Calculated properties

Within a learned potential, harmonic, on a structure that the potential relaxed and DFT didn't, caesium selenide (Cs2Se) (space group Fm-3m, #225) is found to have an edge ratio ν<sub>high</sub>/ν<sub>low</sub> of the lowest-lying vibrational band gap predicted by an ML potential (1 for a gapless spectrum) of 1.22, a zero-point vibrational energy (ZPVE) from a machine-learning interatomic potential of 12.5 meV per atom and a S<sub>vib</sub> (298 K, MLIP) of 166.8 J/(mol K). La3 Sb5 V1 (space group P6<sub>3</sub>/mcm, #193) was studied in PBEsol, quasi-harmonic to first order, at constant pressure, with the electrons' part, if any, where its molar heat capacity C<sub>p</sub> at 300 K using the PBEsol functional equals 227.7 J/(mol K). Within PET-OMAD-S (machine-learned potential), hexagonal gallium(III) nitride (GaN) is found to have a mean coefficient of linear thermal expansion at T = 300 K of 4.113 10⁻⁶/K, a Gruneisen gamma at 300 K of 0.859, an isobaric heat capacity at 300 K of 35.96 J/(mol K) and a third-law entropy at 298.15 K of 33.86 J/(mol K). When it is measured, the linear thermal expansion coefficient is 5.59 10⁻⁶/K (hexagonal, used for in-plane mismatch), the heat capacity is 36.8 J/(mol K) (wurtzite, 300 K) and the standard entropy is 36.5 J/(mol K) (powder, 298 K, heat-capacity calorimetry). Ca1 Ga1 (space group Cmcm, #63) was studied in PBEsol, harmonic, where its PBEsol first phonon gap edge ratio (upper/lower, 1 if gapless) equals 1, its ZPE (PBEsol) equals 24.8 meV per atom and its S<sub>vib</sub> (298 K, PBEsol) equals 77.6 J/(mol K).